Mn5Fe in P-62m, hexagonal was studied in PBEsol, where its volume equals 10.2 Å³ per atom. Within r2SCAN, SrGaCmO4 in I4mm, tetragonal is found to have a ΔE to next VB (same spin) of 0.03 eV. Cr2Ni3Pt4 in C2/m, monoclinic was studied in r2SCAN, where its volume equals 13.3 Å³ per atom. Within r2SCAN, B2 HfPt in Pm-3m, cubic is found to have a free-carrier plasma frequency of 7.00 eV, an rms Fermi velocity ⟨v_F²⟩^(1/2) of 6.98 ×10⁵ m/s and a ρ0 × λ of 7.11 ×10⁻¹⁶ Ω m². Measurements on Ti5Si3 (P63/mcm) find a bulk modulus of 140 GPa (single crystal, Hill average of elastic constants measured by resonance). Mn5Si3-type pentatitanium trisilicide was studied in r2SCAN, where its bulk modulus B equals 148 GPa. C5H7NO5S in P21/c, monoclinic was studied in r2SCAN+rVV10, where its mh* along a equals 11 m₀ and its mh* along b equals 14 m₀. Within r2SCAN+rVV10, SnAs3Te6 in P21/m, monoclinic is found to have an elastic stiffness constant C44 of 15.2 GPa, an elastic stiffness constant C55 of 10.5 GPa, an elastic stiffness constant C66 of 18.1 GPa and an elastic stiffness constant C35 of 3.7 GPa. Within r2SCAN+SOC, conduction electrons in TlTbTe2 in R-3m, rhombohedral (remark: The undoped crystal's own electrons and holes change the coefficient by 10 μV/K or more up to 10¹⁸ per cm³ at 600 K and up to 10¹⁹ at 900 K, and the second set's often at heavier doping and lower temperature too. Those values hang on the gap, and on giving electrons and holes the same relaxation time. r2SCAN usually makes a gap too narrow. In the DFT code and without spin-orbit coupling, HSE06 gives these bands a gap of 0.94 eV) is found to have a peak τ-scaled power factor σS²/τ at 300 K of 28 ×10¹⁰ W/(m K² s), a peak τ-scaled power factor σS²/τ at 600 K of 54 ×10¹⁰ W/(m K² s) and a peak τ-scaled power factor σS²/τ at 900 K of 75 ×10¹⁰ W/(m K² s). Ba3Au2 in R-3m was studied in r2SCAN+rVV10, where its maximum ρλ over the transport axes equals 82.7 ×10⁻¹⁶ Ω m². The point defect V_Se in Mg2Al2Se5 in P-3m1, trigonal (1a site (0, 0, 0), most favorable growth conditions for the defect) was studied in r2SCAN+rVV10 with HSE06 band edges (remark: further charges may be stable), where its formation energy for EF in the middle of the band gap equals 0.86 eV. InSn2Te3 in Immm, orthorhombic was studied in r2SCAN+rVV10, where its bare Drude plasma energy equals 3.66 eV, its minimum unscreened plasma energy over polarizations equals 3.38 eV, its lowest volume plasmon energy Ep equals 14.50 eV, its interband threshold energy Eib equals 0.30 eV, its plasmonic FOM (−Re ε/Im ε) at 633 nm equals 0.09 and its total solar absorptance of an opaque surface equals 37 %. Within r2SCAN, BaZrZn4 in P6/mmm, hexagonal is found to have an electronic density of states at the Fermi level N(EF) of 0.56 per eV per atom. Cd4BeTe5 in R3m, rhombohedral (+2% uniaxial deformation along [0001], cell otherwise fixed) was studied in PBEsol (remark: without LO-TO splitting), where its highest phonon wavenumber at q = 0 (without LO–TO splitting) equals 448 cm⁻¹. Within r2SCAN, LaNiCN in P4/nmm, tetragonal is found to have an imaginary part of the dielectric constant due to interband transitions at 0.5 eV of 47, an imaginary part of the dielectric constant due to interband transitions at 0.75 eV of 24, an imaginary part of the dielectric constant due to interband transitions at 1 eV of 13, an imaginary part of the dielectric constant due to interband transitions at 1.25 eV of 9.5, an imaginary part of the dielectric constant due to interband transitions at 1.5 eV of 6.6 and an imaginary part of the dielectric constant due to interband transitions at 2 eV of 5.2. Within r2SCAN with HSE06 band edges, Mg on Ga's site in monoclinic Ga2S3 in Cc (site 4a at 0 0.07 0, in the growth that favours it most) (remark: further charges may be stable) is found to have a formation energy for EF in the middle of the band gap of 0.40 eV. Sc3Ru4Al in Pmmm, orthorhombic was studied in r2SCAN, where its Ru–Al nearest-neighbor distance equals 2.64 angstrom and its Sc–Ru nearest-neighbor distance equals 2.67 angstrom. Within r2SCAN, RbCdZrF7 in Cmcm, orthorhombic (remark: has imaginary modes) is found to have an ε∞ of 2.25, a RI of 1.50, a birefringence of 0.021, a reflectivity below the band gap of 0.040, an αe of 11.3 Å³ per formula unit and a highest polar longitudinal optical phonon frequency of 601 cm⁻¹. brownmillerite-type Ca2Co2O5 in Pbcm, orthorhombic was studied in r2SCAN+U, where its Ca 3d contribution to N(EF) in states per eV per Ca atom equals 0.006, its Co 3d contribution to N(EF) in states per eV per Co atom equals 0.17 and its O 2p contribution to N(EF) in states per eV per O atom equals 0.087. Within r2SCAN, Mg2Pt3O8 in C2/m (temperature: 300) is found to have a lattice thermal conductivity along the most conductive direction at 300 K (BTE, r2SCAN) of 40.78 W/(m K), a directionally averaged lattice thermal conductivity κl at 300 K for a monoisotopic composition (Peierls–Boltzmann equation, r2SCAN) of 28.92 W/(m K), a r2SCAN BTE 4ph share of heat-carrying phonon scattering at T = 300 K of 3.7 %, a Λ at κ_cum/κL = 0.5 (r2SCAN phonon BTE, 300 K) of 122.1 nm, an a-axis lattice thermal conductivity at 300 K (r2SCAN, phonon BTE) of 11.76 W/(m K) and a κph(300 K) parallel to b from the Peierls–Boltzmann equation at the r²SCAN level of 33.65 W/(m K). SrGa2Te4 in I422, tetragonal was studied in r2SCAN+SOC (remark: The undoped crystal's own electrons and holes change the coefficient by 10 μV/K or more up to 10¹⁸ per cm³ at 600 K and up to 10¹⁹ at 900 K, and the second set's often at heavier doping and lower temperature too. Those values, of which some even have their sign reversed, hang on the gap, and on giving electrons and holes the same relaxation time. r2SCAN usually makes a gap too narrow. HSE06 gives these bands a gap of 0.71 eV), where its Seebeck coefficient along a at zero doping and T = 300 K equals -524 μV/K, its Seebeck coefficient along a at zero doping and T = 600 K equals -279 μV/K, its Seebeck coefficient along a at zero doping and T = 900 K equals -195 μV/K, its intrinsic Scc(300 K) equals 116 μV/K, its intrinsic Scc(600 K) equals -16 μV/K and its intrinsic Scc(900 K) equals -51 μV/K. A 2D sheet of RhClI2 in C2/m, monoclinic (1L nanosheet) was studied in HSE06+D3, where its cleavage energy Ecl equals 0.15 J m-2. PtIn2 (111) [Fm-3m] on Rb2O (111) [Fm-3m], fit 3 was studied in r2SCAN+rVV10 (remark: this method failed a lab check: work of separation), where its separation work equals 0.428 J m-2. Hg4SeS3 in P-43m was studied in r2SCAN+rVV10, where its D_calc equals 7.68 g/cm³, its energy relative to the most stable decomposition products equals 42 meV per atom and its cohesive energy Ec equals 2.07 eV atom⁻¹. the (103) LaPd2As2 surface in I4/mmm, tetragonal (terminated by Pd over As) was studied in r2SCAN, where its workfunction equals 3.91 eV.